{"formula": "YCu4Au3O12", "sg": "Im-3", "xc": "r²SCAN", "calculated E_g^dir [eV]": 0.78, "calculated E_g (with SOC) [eV]": 0.53}
{"formula": "chalcopyrite ZnSiSb2", "xc": "HSE06+D3", "calculated E_g^dir [eV]": 1.40, "density ρ [g/cm³]": 5.32, "energy relative to the most stable decomposition products [meV/atom]": 59}
{"formula": "Na2VCl5", "sg": "C2/m", "xc": "HSE", "calculated E_g^dir [eV]": 3.01}
{"formula": "orthorhombic SrHfO3", "sg": "Pnma", "case": "with r2SCAN cell and atomic positions", "lab value": "SrHfO3 (Pnma): band gap 6.1 eV (film, spectroscopic ellipsometry)", "xc": "G0W0 from HSE06", "calculated E_g^dir [eV]": 6.99}
{"formula": "NiAs-type MnO", "lab value": "MnO (Fm-3m): density 5.4 g/cm³ (given as specific gravity)", "xc": "HSE", "calculated E_g^dir [eV]": 3.64, "density ρ [g/cm³]": 5.39, "energy relative to the most stable decomposition products [meV/atom]": 132}
{"formula": "NdNpO2I2", "sg": "P4mm", "xc": "HSE", "remark": "4f levels left out", "calculated E_g^dir [eV]": 3.19}
{"formula": "Ba2ZrS4", "sg": "I4/mmm", "xc": "revPBE", "calculated E_g^dir [eV]": 0.86}
{"formula": "BaPtOsO6", "sg": "P312", "xc": "HSE", "calculated E_g^dir [eV]": 0.90}
{"formula": "NpHS", "sg": "P-6m2", "xc": "r²SCAN", "calculated E_g^dir [eV]": 0.12, "calculated E_g (with SOC) [eV]": 0.00}
{"formula": "CsHgNpTe3", "sg": "Cmcm", "xc": "HSE", "calculated E_g^dir [eV]": 1.29}
{"formula": "LaZn2PN4", "sg": "I-42m", "xc": "HSE", "calculated E_g^dir [eV]": 3.70}
{"formula": "K2Pt(CN)4Cl2", "sg": "P21/c", "xc": "HSE", "calculated E_g^dir [eV]": 3.97, "calculated E_g (with SOC) [eV]": 3.97, "calculated minimum vertical band gap in the presence of SOC [eV]": 3.97}
{"formula": "RuOsBe2Ge2", "sg": "P4mm", "xc": "HSE", "calculated E_g^dir [eV]": 1.01}
{"formula": "SrTeSe2", "sg": "Pm", "xc": "HSE", "calculated E_g^dir [eV]": 1.13, "calculated E_g (with SOC) [eV]": 0.79, "calculated minimum vertical band gap in the presence of SOC [eV]": 1.00}
{"formula": "Ag3VO4", "sg": "C2/c", "case": "with r2SCAN cell and atomic positions", "xc": "B3LYP", "calculated E_g^dir [eV]": 2.83}
{"formula": "BaPbF6", "sg": "R-3m", "xc": "HSE", "calculated E_g^dir [eV]": 5.32, "calculated E_g (with SOC) [eV]": 5.35, "calculated minimum vertical band gap in the presence of SOC [eV]": 5.35}